Task: estimate the r2SCAN meta-GGA result for Na$_{3}$In(PO$_{4}$)$_{2}$ in C2/m.
Answer: band edge's slope at 300 K (valence edge at a fixed lattice) 0.64 meV/K, band edge's zero point shift (valence edge at a fixed lattice) 378 meV and band edge's shift at 300 K (valence edge at a fixed lattice) 494 meV

Q: What does LDA+U give for BaSrZnTeO6 in F-43m (remark: without LO-TO splitting)?
A: The highest zone-center phonon is 754 cm-1.

Task: estimate the DFT-LDA result for a free-standing 2D crystal of CuSe$_{2}$Cl in P2$_{1}$/c (layer count 1).
Answer: electron effective mass 1.08 m_e

Task: estimate the r2SCAN meta-GGA result for intermetallic Hf$_{2}$ZrNi$_{9}$ in P6$_{3}$/mmc.
Answer: energy above competing phases 14 meV/atom, cohesive energy 5.49 eV/atom and states at Fermi level 0.26 per eV per atom

Q: What does r2SCAN with HSE06 band edges give for an indium-on-sulfur antisite in LaInS$_{3}$ (lanthanum indium sulfide) in Pnma (4c site (0.35, 0.25, 0.51)) (remark: further charges may be stable)?
A: The transition level above valence band (+3/+2) is 1.09 eV, the transition level below conduction band (+3/+2) is 0.70 eV, the transition level above valence band (+2/0) is 1.45 eV, the transition level below conduction band (+2/0) is 0.34 eV, the transition level above valence band (0/-1) is 1.54 eV and the transition level below conduction band (0/-1) is 0.25 eV.

Task: estimate the revPBE+D3 result for barite-type BaCrO$_{4}$.
Answer: volume 15.8 Å³/atom
When BaCrO4 (Pnma) is measured, the volume is 15.38 Å³/atom (diffraction).

Q: What does r2SCAN meta-GGA give for In$_{5}$Ga$_{2}$P$_{7}$ (indium gallium phosphide) in I$\bar{4}$m2 (keeping the In$_{5}$Ga$_{2}$As$_{7}$ lattice) (remark: without LO-TO splitting)?
A: The highest zone-center phonon is 317 cm-1.

Task: estimate the r2SCAN meta-GGA result for CaPtH6 in #186.
Answer: mean energy to give off all its H2 0.61 eV per molecule and mass that it can give off as H2 2.51 %

Q: What does r2SCAN meta-GGA give for the (0001) surface of Sc3Zr2Bi3 in P63/mcm (remark: on (0001), next to Zr)?
A: The barrier to splitting gaseous CH4 in r2SCAN is 0.23 eV, the barrier to splitting adsorbed CH4 in r2SCAN is 0.44 eV and the transition-state energy for splitting CH4 in r2SCAN is 0.23 eV.

Q: What does r2SCAN+rVV10 give for Ga$_{2}$Te$_{5}$ (gallium telluride) in Cmc2$_{1}$ (at T = 300 K)?
A: The median free path (heat carriers) is 25 nm, the median speed (heat carriers) is 1.3 km/s and the median lifetime (heat carriers) is 19 ps.

Q: What does r2SCAN+rVV10 give for melt-quenched amorphous Si-Al-Mg-La-O-N (cation ratio Si:Al:Mg:La = 64:18:11:7, N/(N+O) = 0.25) (remark: a learned potential made the glass)?
A: The density is 3.128 g/cm³, the Young's modulus is 117.411 GPa, the mean coordination of the cations is 4.380, the mean bond length is 1.851 Å and the formation energy is -2.555 eV/atom.

Task: estimate the r2SCAN meta-GGA result for Cu$_{5}$NiS$_{4}$ (copper nickel sulfide) in Pmmn.
Answer: electrons per atom (filled shells, Cu 3d) 9.7, band centre from the Fermi level (filled shells, Cu 3d) -2.49 eV, electrons per atom (filled shells, Ni 3d) 8.6, band centre from the Fermi level (filled shells, Ni 3d) -2.41 eV, electrons per atom (filled shells, S 3p) 5.0 and band centre from the Fermi level (filled shells, S 3p) -4.60 eV